DFT results

Be1 Br1 Cl3 Cu2 (No. 8), (010) in-plane biaxial strain of -0.8%
functional: HSE06
a: 7.778 Å
cell length b: 8.040 Å
unit cell dimension c: 6.163 Å
calculated density: 3.498 g cm⁻³
average nearest-neighbor distance: 2.141 Å
shortest Be nearest-neighbour distance: 2.018 Å

half-Heusler HoNiSb
functional: PBE+D3
a: 6.254 Å
measured: a = 6.262 Å (diffraction)